- C10H14MgN4O8 (P-1, triclinic): r2SCAN+D3(BJ) atomic volume 9.1 Å^3/atom; vs measured: volume 9.69 Å³/atom (293 K, diffraction)
- Ba3PuZr2O9 (P-3m1): r²SCAN electron m* (∥ c) 44 m₀